Formula	Symmetry	measured	Functional	Remark	Result
MnCr2MoO8	Cmmm, #65	-	r2SCAN+U	-	real dielectric function ε1(633 nm) 8.3; imaginary dielectric function ε2(633 nm) 5.3
P4/nmm NdOBr(001) on I-42d CdSnP2(100)	-	-	r2SCAN+rVV10 with HSE06 band edges	4f levels left out	hole barrier from the film into the substrate -2.17 eV; electron barrier from the substrate into the film 2.12 eV
EuY(BO3)2	R-3, #148	-	r2SCAN	-	formation energy relative to the convex hull 47 meV/atom; crystal binding energy relative to isolated atoms 6.73 eV/atom; calculated density 4.85 g cm⁻³
RuGa2	Fddd, #70	formation enthalpy -123 kJ/mol (powder, high-temperature direct synthesis calorimetry)	MACE-MPA-0 (a learned potential that was trained on PBE), at its own relaxed structure and not DFT's	-	E_form -0.4 eV/atom
Co2GaAl	Fm-3m, #225	-	r2SCAN	-	d ln M/d ln V 4.28; bulk modulus −V(∂P/∂V) 175 GPa
SbTeSe4	P2/m, #10	-	r2SCAN+rVV10	-	interlayer distance in the bulk crystal 6.20 angstrom; shortest interlayer contact 3.54 angstrom
Te71Si20As9 glass	-	-	r2SCAN with HSE06's shift	a learned potential made the glass	index of refraction at 1550 nm 3.770
orthorhombic potassium tetrathioantimonate	-	-	r2SCAN and r2SCAN+rVV10	signs depend on the cell's orientation	electronic part of the linear electro-optic coefficient r13 -3.38 pm/V; electronic part of the linear electro-optic coefficient r51 -3.41 pm/V; electronic part of the linear electro-optic coefficient r42 2.60 pm/V; electronic part of the linear electro-optic coefficient r23 2.63 pm/V; electronic part of the linear electro-optic coefficient r33 -0.51 pm/V